DFT results

| compound | symmetry | system | functional | total magnetic moment per atom [Bohr magnetons per atom] | experiment |
|---|---|---|---|---|---|
| Li$_{2}$ScTiB$_{6}$ | P$\bar{6}$m2 | - | r2SCAN | 0.00 | - |
| GdSb$_{5}$O$_{12}$ | R$\bar{3}$m | - | r2SCAN | 0.39 | - |
| L10 iron platinum | P4/mmm | +4.5% shear, axes [110] and [001] | LDA | 1.54 | unstrained FePt (P4/mmm): net moment = 1.7 μB/atom |
| FePdNi$_{6}$ | P4/mmm | - | PBEsol+SOC | 0.83 | - |